As measured, PdTe2 (P-3m1) has a volume of 23.90 Å³/atom (113 K, diffraction). Within r²SCAN+D3(BJ), PdTe$_2$ (palladium ditelluride) [#164] is found to have a cell volume per atom of 24.3 Å^3/atom.
Within HISS+SOC, Sc2CF2 [P-3m1] is found to have a computed band-gap energy of 2.31 eV.
Within r2SCAN, BaAg$_2$SnSeS$_3$ [#1] (remark: signs depend on the cell's orientation) is found to have a SHG coefficient d$_{31}$ of -1.86 pm/V, a SHG coefficient d$_{14}$ of -1.83 pm/V, a SHG coefficient d$_{16}$ of -0.63 pm/V and a SHG coefficient d$_{33}$ of 0.49 pm/V.
Within r2SCAN, Sr$_2$Ag(BO$_3$)$_2$ [#12] is found to have a ΔE$_f$ of -2.50 eV atom⁻¹.
NbZn$_3$Ga$_3$ [#166] was studied in r2SCAN, where its Nb 4d partial density of states at the Fermi level per eV per Nb atom equals 0.37, its Zn 3d partial density of states at the Fermi level per eV per Zn atom equals 0.006, its Ga 4s partial density of states at the Fermi level per eV per Ga atom equals 0.016 and its Ga 4p partial density of states at the Fermi level per eV per Ga atom equals 0.22.
As measured, K3FeO4 (Pnma) has a volume of 17.15 Å³/atom (diffraction). Within r²SCAN+U, K$_3$FeO$_4$ (potassium ferrate(V)) [#62] is found to have a cell volume per atom of 16.8 Å^3/atom.
MgCd$_2$ZnTe$_4$ [#82] was studied in r2SCAN, where its shear modulus equals 16 GPa and its modulus of elasticity in tension equals 43 GPa.
AlClIBr [P1] was studied in r²SCAN+D3(BJ), where its maximum phonon frequency at Γ (simulation cell) equals 381.1 cm⁻¹ and its E$_{mix}$ (ref. AlClBr$_2$ and AlClI$_2$, both P1) equals 8.474 meV/atom.
NiCo2O4 [Imma] was studied in r²SCAN+U, where its electron effective mass along a equals 2.4 m_0, its electron m* (∥ b) equals 2.5 m_0 and its electron effective mass m$_e$* along the c direction equals 2.6 m_0.
Within r²SCAN+rVV10, 1L GaSe supported on Mo(110) is found to have an unrelaxed W$_{sep}$ of 1.333 J/m², an interlayer distance of 2.401 Å, a WF of the contact of 4.651 eV and a sheet-induced vacuum level shift of -0.319 eV.
Within HSE06, AcNiH$_4$ [#11] is found to have a computed smallest direct band-gap energy E$_g$,dir of 1.48 eV.
Within r2SCAN, Na$_4$Fe$_2$O$_5$ [#14] is found to have a critical temperature for antiferromagnetic order of 401 K, a T$_{MF}$ of 1050 K, a Curie–Weiss θ of -1040 K, a total magnon bandwidth W$_{mag}$ of 116 meV, a spin-wave velocity along the fastest direction of 40 km s⁻¹ and a slowest spin-wave velocity v$_{sw}$ of 4.3 km s⁻¹.
Within r²SCAN+rVV10, RuBi4Cl2 [I4/m] is found to have an effective mass of conduction electrons within the a–b plane of 0.77 m_0 and an electron effective mass m$_e$* along the c direction of 0.79 m_0.
ZrNi$_5$Sb [#123] was studied in r2SCAN, where its Sb quadrupolar coupling constant C$_Q$ (absolute value) equals 14.0 MHz and its highest pure quadrupole resonance frequency of antimony equals 4.21 MHz.
Within r2SCAN, Na$_3$Sc$_2$IrO$_6$ [#12] is found to have an effective mass of holes at 5° to the a-axis of 3.8 m_0, a hole effective mass along [010] of 4.3 m_0 and a hole eff. mass (5° from ab-plane normal) of 5.3 m_0.
Within r²SCAN+rVV10, the 121Sb Mössbauer effect in Ca$_2$ZnSbP [#11] is found to have an isomer shift (IS) at the Sb site relative to InSb of 1.20 mm/s, a quadrupolar coupling constant at the Sb nucleus of 1.79 mm/s, an electric field gradient V$_{zz}$ at Sb of -4.07 ×10²¹ V/m² and an EFG asymmetry (Sb) of 0.80.
MgZr$_2$Ni [#99] was studied in r2SCAN, where its ε$_2$^inter(3 eV) equals 15 and its ε$_2$^inter(5 eV) equals 6.2.
MgZn$_5$Ga$_8$ [#82] was studied in r2SCAN, where its electronic density of states at the Fermi level N(E$_F$) equals 0.15 per eV per atom.
the (001) BaAg$_2$HfSe$_4$ surface [#23] (film thickness 12.8 Å) was studied in TASK, where its surface ionization potential equals 5.14 eV.
Sr$_2$Ca$_4$Bi$_3$F$_2$ [#139] was studied in r²SCAN+rVV10, where its average Sr Bader charge equals 1.39 e, its average Ca Bader charge equals 1.38 e, its average Bi Bader charge equals -2.14 e and its average F Bader charge equals -0.93 e.
MoWRu$_2$Ni$_4$Si$_{10}$ [#5] was studied in MACE-MPA-0 (machine-learned potential), where its cell volume per atom equals 14.4 Å^3/atom.
Within r²SCAN+U, EuAmZrTiO$_6$ [#216] is found to have an ε$_2$^inter(3 eV) of 2.6 and an ε$_2$^inter(5 eV) of 4.4.
The V$_{\mathrm{Ge}}$–B$_{\mathrm{Si}}$ pair in zinc-blende SiGe [#216] (ordered alloy phase) was studied in HSE06 (remark: B_Si–v_Ge(-1) can rearrange into a lower defect; B_Si(-1) can rearrange into a lower defect; v_Ge(0) can rearrange into a lower defect), where its complex binding energy (isolated defects minus complex) for (B$_{\mathrm{Si}}$-V$_{\mathrm{Ge}}$)$^{-}$ formed from B$_{\mathrm{Si}}^{-}$ + V$_{\mathrm{Ge}}^{0}$ equals 0.14 eV.
Within r²SCAN+rVV10, GeNb$_2$Te$_4$ [#14] is found to have an elastic constant C$_{44}$ of 12.4 GPa, an elastic constant C$_{55}$ of 8.8 GPa, an elastic constant C$_{66}$ of 64.6 GPa, an elastic constant C$_{15}$ of -2.6 GPa, an elastic constant C$_{25}$ of 3.0 GPa and an elastic constant C$_{35}$ of 0.0 GPa.